Calculated properties

With r²SCAN, we obtain for orthorhombic In2Ir2La5 (space group Cmce) an unscreened plasma frequency of 2.20 eV, a Fermi velocity vF (rms) of 2.69 ×10⁵ m/s, a resistivity–mean free path product (ρλ) of 29.4 ×10⁻¹⁶ Ω m², a minimum unscreened plasma frequency of 1.82 eV, a largest principal value of ωp of 2.57 eV and a product of bulk resistivity and mean free path (ρ0λ) along the optimal axis of 22.5 ×10⁻¹⁶ Ω m².
With r²SCAN, we obtain for tetragonal CLa2SnSr (space group P4/mmm) an unscreened plasma frequency of 1.51 eV, a Fermi velocity vF (rms) of 3.79 ×10⁵ m/s, a resistivity–mean free path product (ρλ) of 84.8 ×10⁻¹⁶ Ω m², a minimum unscreened plasma frequency of 1.38 eV, a largest principal value of ωp of 1.58 eV and a product of bulk resistivity and mean free path (ρ0λ) along the optimal axis of 78.4 ×10⁻¹⁶ Ω m².
With r²SCAN, we obtain for orthorhombic GaInSi2Sr3 (space group Imm2) an unscreened plasma frequency of 2.43 eV, a Fermi velocity vF (rms) of 4.97 ×10⁵ m/s, a resistivity–mean free path product (ρλ) of 42.5 ×10⁻¹⁶ Ω m², a minimum unscreened plasma frequency of 0.96 eV, a largest principal value of ωp of 3.13 eV and a product of bulk resistivity and mean free path (ρ0λ) along the optimal axis of 24.1 ×10⁻¹⁶ Ω m².
Calculations on monoclinic Ag2Au4Sr3 (space group C2/m) with r²SCAN yield an unscreened plasma frequency of 4.39 eV, a Fermi velocity vF (rms) of 7.84 ×10⁵ m/s, a resistivity–mean free path product (ρλ) of 20.7 ×10⁻¹⁶ Ω m², a minimum unscreened plasma frequency of 3.32 eV, a largest principal value of ωp of 4.94 eV and a product of bulk resistivity and mean free path (ρ0λ) along the optimal axis of 16.6 ×10⁻¹⁶ Ω m².
With r²SCAN, we obtain for monoclinic AlGa2 (space group C2/m) an unscreened plasma frequency of 10.42 eV, a Fermi velocity vF (rms) of 14.9 ×10⁵ m/s, a resistivity–mean free path product (ρλ) of 7.15 ×10⁻¹⁶ Ω m², a minimum unscreened plasma frequency of 10.28 eV, a largest principal value of ωp of 10.59 eV and a product of bulk resistivity and mean free path (ρ0λ) along the optimal axis of 6.99 ×10⁻¹⁶ Ω m².
Calculations on orthorhombic GaRbTe3Yb (space group Cmcm) with r²SCAN+rVV10 yield an unscreened plasma frequency of 1.48 eV, a Fermi velocity vF (rms) of 1.85 ×10⁵ m/s, a resistivity–mean free path product (ρλ) of 82.0 ×10⁻¹⁶ Ω m², a minimum unscreened plasma frequency of 0.33 eV, a largest principal value of ωp of 2.34 eV and a product of bulk resistivity and mean free path (ρ0λ) along the optimal axis of 34.3 ×10⁻¹⁶ Ω m².
With r²SCAN, we obtain for orthorhombic Ag3Ga8Tb3 (space group Immm) an unscreened plasma frequency of 2.97 eV, a Fermi velocity vF (rms) of 5.75 ×10⁵ m/s, a resistivity–mean free path product (ρλ) of 34.3 ×10⁻¹⁶ Ω m², a minimum unscreened plasma frequency of 2.31 eV, a largest principal value of ωp of 3.33 eV and a product of bulk resistivity and mean free path (ρ0λ) along the optimal axis of 29.0 ×10⁻¹⁶ Ω m².
With r²SCAN, we obtain for Sc6Co5Ni (space group Cmmm) an unscreened plasma frequency of 4.44 eV, a Fermi velocity vF (rms) of 5.78 ×10⁵ m/s, a resistivity–mean free path product (ρλ) of 15.0 ×10⁻¹⁶ Ω m², a minimum unscreened plasma frequency of 4.34 eV, a largest principal value of ωp of 4.50 eV and a product of bulk resistivity and mean free path (ρ0λ) along the optimal axis of 14.5 ×10⁻¹⁶ Ω m².
With r²SCAN, we obtain for B2 CoFe an unscreened plasma frequency of 7.20 eV, a Fermi velocity vF (rms) of 8.50 ×10⁵ m/s, a resistivity–mean free path product (ρλ) of 9.63 ×10⁻¹⁶ Ω m² and a current spin polarisation P of 81 %.
With r²SCAN, we obtain for monoclinic GaInMg3 (space group P21/m) an unscreened plasma frequency of 7.04 eV, a Fermi velocity vF (rms) of 11.2 ×10⁵ m/s, a resistivity–mean free path product (ρλ) of 11.9 ×10⁻¹⁶ Ω m², a minimum unscreened plasma frequency of 6.66 eV, a largest principal value of ωp of 7.59 eV and a product of bulk resistivity and mean free path (ρ0λ) along the optimal axis of 10.4 ×10⁻¹⁶ Ω m².
With r²SCAN, we obtain for monoclinic Be2Mn3Si4 (space group C2/c) an unscreened plasma frequency of 0.79 eV, a Fermi velocity vF (rms) of 1.31 ×10⁵ m/s, a resistivity–mean free path product (ρλ) of 115 ×10⁻¹⁶ Ω m², a minimum unscreened plasma frequency of 0.63 eV, a largest principal value of ωp of 0.95 eV and a product of bulk resistivity and mean free path (ρ0λ) along the optimal axis of 86.6 ×10⁻¹⁶ Ω m².
Calculations on BaSr3Ni (space group Pmn21) with r²SCAN+rVV10 yield an unscreened plasma frequency of 1.67 eV, a Fermi velocity vF (rms) of 2.72 ×10⁵ m/s, a resistivity–mean free path product (ρλ) of 53.1 ×10⁻¹⁶ Ω m², a minimum unscreened plasma frequency of 1.36 eV, a largest principal value of ωp of 2.04 eV and a product of bulk resistivity and mean free path (ρ0λ) along the optimal axis of 37.2 ×10⁻¹⁶ Ω m².
With r²SCAN, we obtain for monoclinic Al11RuSr (space group C2/m) an unscreened plasma frequency of 4.99 eV, a Fermi velocity vF (rms) of 6.54 ×10⁵ m/s, a resistivity–mean free path product (ρλ) of 14.2 ×10⁻¹⁶ Ω m², a minimum unscreened plasma frequency of 3.87 eV, a largest principal value of ωp of 5.87 eV and a product of bulk resistivity and mean free path (ρ0λ) along the optimal axis of 10.5 ×10⁻¹⁶ Ω m².
Calculations on tetragonal Cu3Pt12Rh (space group P4/mmm) with r²SCAN yield an unscreened plasma frequency of 4.94 eV, a Fermi velocity vF (rms) of 3.71 ×10⁵ m/s, a resistivity–mean free path product (ρλ) of 8.48 ×10⁻¹⁶ Ω m², a minimum unscreened plasma frequency of 4.61 eV, a largest principal value of ωp of 5.10 eV and a product of bulk resistivity and mean free path (ρ0λ) along the optimal axis of 7.96 ×10⁻¹⁶ Ω m².
With r²SCAN, we obtain for Sc4HfZn5 (space group P4/mmm) an unscreened plasma frequency of 3.44 eV, a Fermi velocity vF (rms) of 3.44 ×10⁵ m/s, a resistivity–mean free path product (ρλ) of 16.0 ×10⁻¹⁶ Ω m², a minimum unscreened plasma frequency of 2.50 eV, a largest principal value of ωp of 3.82 eV and a product of bulk resistivity and mean free path (ρ0λ) along the optimal axis of 12.9 ×10⁻¹⁶ Ω m².
Calculations on cubic AgAlLaZn (space group F-43m) with r²SCAN yield an unscreened plasma frequency of 5.46 eV, a Fermi velocity vF (rms) of 8.35 ×10⁵ m/s and a resistivity–mean free path product (ρλ) of 13.8 ×10⁻¹⁶ Ω m².
With r²SCAN, we obtain for tetragonal AuCu4Ga3La2 (space group P-4m2) an unscreened plasma frequency of 4.26 eV, a Fermi velocity vF (rms) of 4.73 ×10⁵ m/s, a resistivity–mean free path product (ρλ) of 14.0 ×10⁻¹⁶ Ω m², a minimum unscreened plasma frequency of 3.43 eV, a largest principal value of ωp of 4.63 eV and a product of bulk resistivity and mean free path (ρ0λ) along the optimal axis of 11.7 ×10⁻¹⁶ Ω m².
Calculations on monoclinic tantalum disulfide (TaS2) (space group C2/m) with r²SCAN+rVV10 yield an unscreened plasma frequency of 3.14 eV, a Fermi velocity vF (rms) of 4.40 ×10⁵ m/s, a resistivity–mean free path product (ρλ) of 23.4 ×10⁻¹⁶ Ω m², a minimum unscreened plasma frequency of 1.20 eV, a largest principal value of ωp of 4.60 eV and a product of bulk resistivity and mean free path (ρ0λ) along the optimal axis of 11.5 ×10⁻¹⁶ Ω m². Experiment gives TaS2 (P63/mmc) a plasma energy of 2.98 eV (roughly, in the basal plane, from the integrated optical conductivity, on a single crystal).
Calculations on orthorhombic Ge4Ir2LaY (space group Immm) with r²SCAN yield an unscreened plasma frequency of 2.98 eV, a Fermi velocity vF (rms) of 4.18 ×10⁵ m/s, a resistivity–mean free path product (ρλ) of 25.6 ×10⁻¹⁶ Ω m², a minimum unscreened plasma frequency of 1.94 eV, a largest principal value of ωp of 4.30 eV and a product of bulk resistivity and mean free path (ρ0λ) along the optimal axis of 13.3 ×10⁻¹⁶ Ω m².
Calculations on tetragonal IrPt3Si4Sr2 (space group P-4m2) with r²SCAN yield an unscreened plasma frequency of 4.19 eV, a Fermi velocity vF (rms) of 5.94 ×10⁵ m/s, a resistivity–mean free path product (ρλ) of 17.4 ×10⁻¹⁶ Ω m², a minimum unscreened plasma frequency of 1.51 eV, a largest principal value of ωp of 5.02 eV and a product of bulk resistivity and mean free path (ρ0λ) along the optimal axis of 12.0 ×10⁻¹⁶ Ω m².
With r²SCAN, we obtain for tetragonal MgPd9Ta2 (space group I4/mmm) an unscreened plasma frequency of 3.35 eV, a Fermi velocity vF (rms) of 5.22 ×10⁵ m/s, a resistivity–mean free path product (ρλ) of 23.9 ×10⁻¹⁶ Ω m², a minimum unscreened plasma frequency of 2.73 eV, a largest principal value of ωp of 3.62 eV and a product of bulk resistivity and mean free path (ρ0λ) along the optimal axis of 20.0 ×10⁻¹⁶ Ω m².
With r²SCAN, we obtain for Fe2Co2Al7 (space group C2/m) an unscreened plasma frequency of 3.42 eV, a Fermi velocity vF (rms) of 5.53 ×10⁵ m/s, a resistivity–mean free path product (ρλ) of 27.9 ×10⁻¹⁶ Ω m², a minimum unscreened plasma frequency of 3.25 eV, a largest principal value of ωp of 3.59 eV and a product of bulk resistivity and mean free path (ρ0λ) along the optimal axis of 25.0 ×10⁻¹⁶ Ω m².
Calculations on NaCeSn (space group P63/mmc) with r²SCAN yield an unscreened plasma frequency of 1.50 eV, a Fermi velocity vF (rms) of 4.46 ×10⁵ m/s, a resistivity–mean free path product (ρλ) of 100 ×10⁻¹⁶ Ω m², a minimum unscreened plasma frequency of 1.04 eV, a largest principal value of ωp of 2.13 eV and a product of bulk resistivity and mean free path (ρ0λ) along the optimal axis of 55.7 ×10⁻¹⁶ Ω m².
With r²SCAN, we obtain for hexagonal CeGe3Nb (space group P63/mmc) an unscreened plasma frequency of 2.15 eV, a Fermi velocity vF (rms) of 2.83 ×10⁵ m/s, a resistivity–mean free path product (ρλ) of 35.4 ×10⁻¹⁶ Ω m², a minimum unscreened plasma frequency of 1.99 eV, a largest principal value of ωp of 2.44 eV and a product of bulk resistivity and mean free path (ρ0λ) along the optimal axis of 30.2 ×10⁻¹⁶ Ω m².
With r²SCAN, we obtain for tetragonal AuLaSr2 (space group P4mm) an unscreened plasma frequency of 2.02 eV, a Fermi velocity vF (rms) of 2.91 ×10⁵ m/s, a resistivity–mean free path product (ρλ) of 39.8 ×10⁻¹⁶ Ω m², a minimum unscreened plasma frequency of 0.78 eV, a largest principal value of ωp of 2.42 eV and a product of bulk resistivity and mean free path (ρ0λ) along the optimal axis of 28.4 ×10⁻¹⁶ Ω m².
With r²SCAN, we obtain for NiCu2 (space group C2/m) an unscreened plasma frequency of 4.99 eV, a Fermi velocity vF (rms) of 4.51 ×10⁵ m/s, a resistivity–mean free path product (ρλ) of 9.83 ×10⁻¹⁶ Ω m², a minimum unscreened plasma frequency of 4.17 eV, a largest principal value of ωp of 5.86 eV and a product of bulk resistivity and mean free path (ρ0λ) along the optimal axis of 7.01 ×10⁻¹⁶ Ω m².
With r²SCAN, we obtain for cubic BaCa3Mg (space group Pm-3m) an unscreened plasma frequency of 1.81 eV, a Fermi velocity vF (rms) of 2.22 ×10⁵ m/s, a resistivity–mean free path product (ρλ) of 38.8 ×10⁻¹⁶ Ω m² and a current spin polarisation P of -15 %.
Calculations on monoclinic Al3PtY (space group P21/m) with r²SCAN yield an unscreened plasma frequency of 4.50 eV, a Fermi velocity vF (rms) of 6.39 ×10⁵ m/s, a resistivity–mean free path product (ρλ) of 16.0 ×10⁻¹⁶ Ω m², a minimum unscreened plasma frequency of 3.10 eV, a largest principal value of ωp of 5.96 eV and a product of bulk resistivity and mean free path (ρ0λ) along the optimal axis of 9.28 ×10⁻¹⁶ Ω m².
With r²SCAN, we obtain for tetragonal Au3Ba2In4Sn (space group P-4m2) an unscreened plasma frequency of 4.06 eV, a Fermi velocity vF (rms) of 5.91 ×10⁵ m/s, a resistivity–mean free path product (ρλ) of 18.3 ×10⁻¹⁶ Ω m², a minimum unscreened plasma frequency of 2.78 eV, a largest principal value of ωp of 4.57 eV and a product of bulk resistivity and mean free path (ρ0λ) along the optimal axis of 14.7 ×10⁻¹⁶ Ω m².
With r²SCAN, we obtain for FePd2Te2 (space group Ibam) an unscreened plasma frequency of 2.86 eV, a Fermi velocity vF (rms) of 3.99 ×10⁵ m/s, a resistivity–mean free path product (ρλ) of 27.6 ×10⁻¹⁶ Ω m², a minimum unscreened plasma frequency of 1.12 eV, a largest principal value of ωp of 4.07 eV and a product of bulk resistivity and mean free path (ρ0λ) along the optimal axis of 13.5 ×10⁻¹⁶ Ω m².
With r²SCAN+U, we obtain for cubic LaO12Ti4Zn3 (space group Im-3) an unscreened plasma frequency of 1.52 eV, a Fermi velocity vF (rms) of 2.59 ×10⁵ m/s, a resistivity–mean free path product (ρλ) of 56.0 ×10⁻¹⁶ Ω m² and a current spin polarisation P of 100 %.
Calculations on monoclinic Al2Ba3In4 (space group C2/m) with r²SCAN yield an unscreened plasma frequency of 2.86 eV, a Fermi velocity vF (rms) of 4.44 ×10⁵ m/s, a resistivity–mean free path product (ρλ) of 29.9 ×10⁻¹⁶ Ω m², a minimum unscreened plasma frequency of 1.62 eV, a largest principal value of ωp of 3.40 eV and a product of bulk resistivity and mean free path (ρ0λ) along the optimal axis of 21.3 ×10⁻¹⁶ Ω m².